Calculated properties

Q: What does DFT (r2SCAN) give for Mg$_4$Pd$_3$Pt (R$\bar{3}$m)?
A: The cell volume per atom is 15.6 Å³ per atom.

Task: estimate the r2SCAN+U result for CaNpTiO$_6$ (P$\bar{3}$1c).
Answer: cell volume per atom 13.6 Å³ per atom

Task: estimate the revTPSS result for Sc$_4$CoNi$_2$ (R$\bar{3}$m).
Answer: cell volume per atom 17.0 Å³ per atom

Q: What does rev-vdW-DF2 give for Y3Zr (Pm-3m)?
A: The cell volume per atom is 28.8 Å³ per atom.

Q: What does DFT-PBEsol give for KNiGaF$_6$ (P312)?
A: The cell volume per atom is 15.0 Å³ per atom.

Task: estimate the DFT (r2SCAN) result for Sc$_8$Pt$_{24}$B (Pm$\bar{3}$m).
Answer: cell volume per atom 15.6 Å³ per atom

Q: What does PET-OMat-S (machine-learned potential) give for Pd$_5$AgSe (P4/mmm)?
A: The cell volume per atom is 16.6 Å³ per atom.

Task: estimate the r2SCAN+rVV10 result for Ba3InAs3 (Cmce).
Answer: cell volume per atom 34.2 Å³ per atom
Experiment gives Ba3InAs3 (Pnma) a volume of 32.86 Å³/atom (diffraction).

Task: estimate the DFT (r2SCAN) result for Mo5Ru3Ni2 (Cm).
Answer: cell volume per atom 14.0 Å³ per atom

Q: What does r2SCAN+rVV10 give for Cs$_2$HgSiTe$_4$ (I$\bar{4}$2m)?
A: The cell volume per atom is 37.6 Å³ per atom.

Q: What does DFT-PBEsol give for trigonal Te (P3$_1$21)?
A: The cell volume per atom is 32.0 Å³ per atom.
As measured, Te (P3121) has a volume of 33.99 Å³/atom (diffraction).

Task: estimate the DFT-PBEsol result for MnIn$_2$SnO$_6$ (R3) (-1.5% isotropic strain within the (10$\bar{1}$0) plane).
Answer: cell volume per atom 12.1 Å³ per atom